* NiMn₁₂Cl₂₁F₅ (P1): r2SCAN+U+rVV10 volume 21.7 Å³/atom
* MgBe₂O₃ (Cmc2₁): r2SCAN volume 8.2 Å³/atom
* Ge₂N₂O (Cmc2₁): PBEsol volume 13.9 Å³/atom; vs measured: volume = 13.68 Å³/atom (diffraction)
* IrPSe (P2₁3): r2SCAN+rVV10 volume 16.4 Å³/atom
* Cs₃NaPb₇O₁₆ (Cmcm): r2SCAN+rVV10 volume 20.3 Å³/atom
* OsAl2 (I4/mmm), +1% biaxial strain in the (110) plane: LDA volume 13.7 Å³/atom
* scheelite-type LuVO₄: r2SCAN+rVV10 volume 11.2 Å³/atom; vs measured: LuVO4 (I41/amd): volume = 12.80 Å³/atom (298 K, diffraction)
* BaZnGa (P63/mmc), no spin: r2SCAN volume 28.7 Å³/atom
* Cs₄Ni₃IrO₈ (C2/m): r2SCAN volume 20.4 Å³/atom
* B2 AlPt: PBEsol volume 14.3 Å³/atom
* PtCuAl (P3m1): r2SCAN volume 14.0 Å³/atom
* YScP₂O₈ (I4̄m2): LDA volume 10.8 Å³/atom